DFT results

| Compound | Symmetry | Case | Functional | Volume [Å³/atom] | expt. |
|---|---|---|---|---|---|
| hexagonal intermetallic VWIr6 | P-6m2 | - | r²SCAN | 14.1 | - |
| tetragonal intermetallic HfIr2Ga | I4/mmm | -2.4% isotropic strain within the (001) plane | HSE03+SOC | 15.2 | - |
| orthorhombic Be4SiN4 | Pmm2 | - | r²SCAN | 7.4 | - |
| LaAsSe3 | Pnma | - | r²SCAN | 24.6 | - |
| trigonal potassium scandium chromium oxide (KScCr2O8) | P-3m1 | - | r²SCAN | 16.1 | - |
| AlBiS2 | C2/c | - | optB88-vdW | 22.7 | - |
| tetragonal intermetallic Mo2Fe | I4/mcm | - | r²SCAN | 14.1 | - |
| tetragonal intermetallic VPd6In | P4/mmm | - | r²SCAN | 15.2 | - |
| Cs2Sr2PBi | P4mm | - | r²SCAN+D3(BJ)+SOC | 43.5 | - |
| monoclinic strontium cerium copper sulfide (Sr2CeCu2S5) | C2/m | - | r²SCAN | 21.9 | - |
| trigonal intermetallic Cr3Fe2Pt | P3m1 | - | MACE-MPA-0 (machine-learned potential) | 12.7 | - |
| tetragonal ordered Zr0.5Ti0.5SnSe | P4mm | pressure: 3 GPa | N12 | 19.8 | - |
| tetragonal intermetallic Ni2RhPt9 | P4/mmm | - | r²SCAN | 14.5 | - |
| Cd2Ti2SnO8 | C2/m | - | PBEsol | 12.5 | - |
| orthorhombic lanthanum rhodium iridium boride (La2Rh2Ir3B4) | Fmmm | - | r²SCAN | 14.4 | - |
| monoclinic sodium lead plutonium chloride (NaPb2PuCl8) | P2/m | - | r²SCAN+U | 31.0 | - |
| CrVO4-type titanium(III) phosphate | - | - | r²SCAN+U | 11.3 | volume = 11.09 Å³/atom (diffraction) |
| monoclinic calcium indium tantalum oxide (Ca2InTaO6) | C2/m | - | r²SCAN | 12.7 | - |
| Pd5AlSn | P4/mmm | - | r²SCAN | 16.1 | - |
| orthorhombic intermetallic Ti3Pt3Zn2 | Immm | - | r²SCAN | 14.9 | - |
| Sc3TiPd4 | I4/mmm | +1% biaxial strain in the (001) plane | PET-MAD-S 1.6 (machine-learned potential) | 17.4 | - |
| Hf2ZrIr6Pt3 | C2/m | -1.5% biaxial strain in the (001) plane | PET-OMat-S (machine-learned potential) | 15.5 | - |
| tetragonal intermetallic Sr5AuZn2 | I4/mcm | - | r²SCAN | 34.6 | - |
| cubic intermetallic Zr4Ir7Ga6 | Im-3m | - | r²SCAN | 16.1 | - |